| composition | cell volume V [Å³], measured |
|---|---|
| CdY2S4 (spinel, Fd-3m, Z = 8) | 1411 |
| LaAlO3 (Pm-3m, 5 atoms per cell, diffraction) | 55.38 |